- 2D heterostructure Bi2Te2S/ZrS3: r²SCAN+rVV10 with HSE06 band edges (remark: this method failed a lab check: barrier for holes) hole barrier from the lower sheet into the upper -0.954 eV
- Fm-3m Co2FeGa(100) on a P4/nmm PbBrF(001) substrate: r²SCAN+rVV10 (remark: this method failed a lab check: work of separation) work of separation 1.01 J/m²
- PtNaIO6 in P-31c, No. 163: DFT (r2SCAN) mean Bader basin volume (Na) 8.6 Å³, mean Bader basin volume (Pt) 12.8 Å³, mean Bader basin volume (I) 9.0 Å³, mean Bader basin volume (O) 14.6 Å³
- Sn3InSe4 (110) in P4/mmm, No. 123, 11.8 Å thin film: DFT-LDA work function 4.39 eV
- β-Ta in P-421m, No. 113: DFT (r2SCAN) states at Fermi level with spin-orbit coupling 0.71 per eV per atom, cohesive energy with spin-orbit coupling 7.53 eV/atom; vs observed: Ta (Im-3m): cohesive energy = 186.9 kcal/mol
- tetragonal AgTmTe2, holes: hybrid DFT (HSE06) Seebeck coefficient at 300 K (doping 1e+18 per cm³) 369 μV/K, Seebeck coefficient at 300 K (doping 1e+19 per cm³) 182 μV/K, Seebeck coefficient at 300 K (doping 1e+20 per cm³) 66 μV/K, Seebeck coefficient at 300 K (doping 1e+21 per cm³) 38 μV/K
- U2TlRb3Te6 in C2/m, No. 12: r²SCAN+rVV10 energy of formation -1.07 eV/atom
- Cr7C3 in Pnma: DFT (r2SCAN) energy of formation 0.07 eV/atom; vs observed: formation enthalpy = -149.2 kJ/mol (298 K, adiabatic oxygen combustion calorimetry)
- SnPtPdSc in F-43m, No. 216: PET-MAD-S 1.6 (machine-learned potential) lowest optical phonon at the zone centre (negative if imaginary) 24.70 cm⁻¹
- AuLaCaTe3 in P21/m, No. 11: r²SCAN+rVV10 elastic constant (C46) 2.6 GPa
- La2W2O9 in P-1, interstitial La, in the growth that favours it most: r²SCAN with HSE06 band edges formation energy with Fermi level at valence band top (charge +3) -5.81 eV, formation energy with Fermi level at valence band top (charge +2) -2.33 eV, formation energy with Fermi level at valence band top (charge 0) 5.12 eV, formation energy with Fermi level at valence band top (charge -1) 9.94 eV
- CuIn4AlSe8 in P-42m: r²SCAN+rVV10 and r²SCAN electron Frohlich coupling 0.404, electron polaron binding 8.9 meV, electron polaron mass 0.15 m_e, mean longitudinal polar phonon 22 meV
- GaNiCe in P-62m, No. 189: DFT (r2SCAN) volume 17.9 Å³/atom
- Pd5Ge (110) in C2/m, No. 12, 13.3 Å thin film: DFT (r2SCAN) surface energy 1.42 J/m2
- Mg4PtBi in C2/c: DFT (r2SCAN) absorption of a small sphere in water (400 to 700 nm) 15 μm²/μm³, absorption of a small sphere in water (700 to 1350 nm) 4.5 μm²/μm³
- C6H8Cl3NO in P21/c, No. 14: r²SCAN+rVV10 electrons per atom (filled shells, N 2p) 3.9, band centre from the valence band top (filled shells, N 2p) -7.77 eV, electrons per atom (filled shells, Cl 3p) 5.2, band centre from the valence band top (filled shells, Cl 3p) -2.43 eV
- Y6P2SeS3 in C2/m, No. 12: DFT (r2SCAN) bulk modulus 91 GPa
- TbRuAsO in P4/nmm: DFT (r2SCAN) colour CIELAB (L*) 74, colour CIELAB (a*) -5, colour CIELAB (b*) 6, colour CIELAB (C*) 8
- SnGeO4 in Cmmm, No. 65, point defect Sn_{i}: r²SCAN with HSE06 band edges (remark: further charges may be stable) transition level above valence band (+4/+2) 2.52 eV, transition level below conduction band (+4/+2) 0.45 eV, transition level above valence band (+2/+1) 2.89 eV, transition level below conduction band (+2/+1) 0.08 eV, transition level above valence band (+1/0) 2.95 eV, transition level below conduction band (+1/0) 0.02 eV
- In4Ge4O13F in Imm2, No. 44: r²SCAN+rVV10 energy of formation -1.89 eV/atom
- ThPuTe6 in Amm2: r²SCAN+rVV10 net moment 0.00 μB/atom
- CuZn2La2 in C2/m, No. 12: DFT (PBEsol) lattice constant a 10.06 Å, lattice constant b 4.569 Å, lattice constant c 10.83 Å, density 7.071 g/cm³, mean distance to the nearest neighbour 2.703 Å, β of the conventional cell 117.0 °
- UTl2S4 in Pbam, No. 55: r²SCAN+rVV10 shifted to the HSE06 gap calculated onset above band gap 0.30 eV, onset of direct absorption at 10 per μm 2.12 eV, direct absorption at 589 nm 8.6 per μm, efficiency of an ideal solar cell 0.5 μm thick by direct absorption 25.4 %
- AuCaSb in P63/mmc, No. 194: DFT (r2SCAN) shear modulus 27.6 GPa, Young's modulus 71.6 GPa, Poisson ratio 0.30, density 7.75 g/cm³, hydrostatic bulk modulus 51.3 GPa, universal anisotropy index 1.0
- MoYN2 in P4/mmm, No. 123: DFT (r2SCAN) density 6.89 g/cm³, cohesive energy 6.03 eV/atom, states at Fermi level 0.329 per eV per atom
- Mo2CaO4 in Fd-3m, No. 227: r²SCAN+U gain of the lowest order found, collinear or not, over the try's own 0.0 meV per magnetic atom, gain of a non-collinear order with the crystal held 0.0 meV per magnetic atom, gain of a non-collinear order over the lowest collinear one 0.0 meV per magnetic atom, gain of a non-coplanar order over the lowest flat or collinear one 0.0 meV per magnetic atom, lead of the lowest order, collinear or not, over parallel spins 81.3 meV per magnetic atom, magnetisation with spins free to turn 0.00 T
- TlLiO in Pnma, No. 62: DFT (r2SCAN) calculated band gap 1.14 eV
- Mo2TeSe3 in P3m1: r²SCAN+rVV10 mean phonon frequency (Mo) 223 cm-1, mean phonon frequency (Te) 144 cm-1, mean phonon frequency (Se) 186 cm-1
- TaN in I41md, No. 109: DFT (PBEsol) volume 10.6 Å³/atom; vs observed: TaN (P6/mmm): volume = 11.31 Å³/atom (diffraction)
- Ag2RbCs2Br7 in I4/mmm, No. 139: r²SCAN+rVV10 quadrupole coupling size (Rb) 0.162 MHz, highest NQR line (Rb) 0.081 MHz
- Ta3W6NbMo2 in Immm: PET-OMat-S (machine-learned potential) lowest optical phonon at the zone centre (negative if imaginary) 122.2 cm⁻¹
- TaZrC in P3m1, No. 156: DFT (r2SCAN) plasma frequency 3.63 eV, rms Fermi velocity 3.77 ×10⁵ m/s, resistivity times mean free path 15.0 ×10⁻¹⁶ Ω m², lowest plasma frequency 3.49 eV, highest plasma frequency 3.70 eV, resistivity times mean free path along best axis 14.8 ×10⁻¹⁶ Ω m²